Computed values

InGaZnO4 (P2/m), Ga on Zn's site next to a vacancy of In, an ordered alloy by HSE (remark: Ga_Zn–v_In(+2) can rearrange into a lower defect; the host may rearrange around Ga_Zn–v_In(+2); a lower state of Ga_Zn–v_In(+2) may be missing; Ga_Zn–v_In can rearrange into a lower defect; the host may rearrange around v_In(0)) => association energy for Ga_Zn^{+1} + V_In^{0} + h⁺ -> (Ga_Zn–V_In)^{+2} (positive = bound) 0.57 eV
TaO2 (P21/c) by HSE => calculated Eg^dir 1.33 eV; vs expt.: TaO2 (P42/mnm): band gap 0.3 eV (film, spectroscopic ellipsometry)
ordered MgSn0.5Ge0.5P2 (I-4, #82), V_Mg, 2a site at (0, 0, 0) by DD-RSH-CAM => transition level ε(+4/+3) measured from the VBM 0.12 eV, transition level ε(+4/+3) measured down from the CBM 2.29 eV, transition level ε(+3/+2) measured from the VBM 0.14 eV, transition level ε(+3/+2) measured down from the CBM 2.27 eV, transition level ε(+2/+1) measured from the VBM 0.89 eV, transition level ε(+2/+1) measured down from the CBM 1.53 eV
Al4N2PAs (Cm, #8) by optPBE-vdW => electronic density of states near the Fermi level (within about 0.4 eV) 0.098 states/eV per atom